crystal & symmetry & system & method & remark & result & experimental value \\
\hline
IrRh24Co23As24 & Pm & - & r²SCAN & - & largest atomic moment 1.20 μB; magnetisation 0.25 T; size of the spin polarisation at Fermi level 47 %; lead of parallel spins over the best other order 5 meV per magnetic atom & - \\
Ga4PtRhSr2 & Amm2 & - & r²SCAN & - & states at the Fermi level per eV per atom of its element (Sr 4d) 0.38; states at the Fermi level per eV per atom of its element (Rh 4d) 0.48; states at the Fermi level per eV per atom of its element (Pt 5d) 0.22; states at the Fermi level per eV per atom of its element (Ga 4s) 0.052; states at the Fermi level per eV per atom of its element (Ga 4p) 0.43 & - \\
TiCa2O4 & Pnma & substitutional La impurity at the Ca site (La(Ca)), Wyckoff 4c, x = 0.22, y = 0.25, z = 0.49, in the chemical potential limit that most favors the defect & r2SCAN with HSE06 band edges & further charges may be stable & formation energy with Fermi level at valence band top (charge +1) -3.82 eV; formation energy with Fermi level at valence band top (charge -1) 7.06 eV & - \\
wurtzite GaP & - & - & r²SCAN & - & volume 20.3 Å³ per atom & GaP (F-43m): volume = 20.24 Å³/atom (diffraction) \\
Tl2LaPuSe4 & P2/m & - & r2SCAN+rVV10 & - & electrons per atom (filled shells, Pu 6d) 2.0; electrons per atom (filled shells, Pu 5f) 5.3; band centre from the valence band top (filled shells, Pu 5f) -0.60 eV; electrons per atom (filled shells, Se 4p) 4.5; band centre from the valence band top (filled shells, Se 4p) -2.31 eV & - \\
smithsonite (ZnCO3) & R-3c & - & rev-vdW-DF2 & - & volume 9.5 Å³ per atom & volume = 9.39 Å³/atom (diffraction) \\
IrYAs & I4_1md & - & r²SCAN & - & energy of formation -1.11 eV per atom & - \\
AgClF & P4_1 & - & HSE & - & mean altermagnetic splitting in HSE06 0.091 eV & - \\
GaCrTiC & P-6m2 & - & r²SCAN & - & energy of formation -0.48 eV per atom & - \\
KC3O5N4H & P-1 & holes & r2SCAN+SOC & The holes are so heavy that they may hop rather than move in bands, which the calculation assumes & Seebeck coefficient at 300 K (doping 1e+18 per cm³) 774 μV/K; Seebeck coefficient at 300 K (doping 1e+19 per cm³) 575 μV/K; Seebeck coefficient at 300 K (doping 1e+20 per cm³) 376 μV/K; Seebeck coefficient at 300 K (doping 1e+21 per cm³) 173 μV/K & - \\
Al3CuP2Se2 & P-4m2 & substitutional N impurity at the Se site (N(Se)) & r2SCAN with HSE06 band edges & further charges may be stable & transition level above valence band (0/-1) 0.70 eV; transition level below conduction band (0/-1) 1.21 eV & - \\
SnZn2Zr & P4/mmm & - & r²SCAN & - & mean Bader charge (Zr) 1.24 e; mean Bader charge (Zn) -0.32 e; mean Bader charge (Sn) -0.59 e & - \\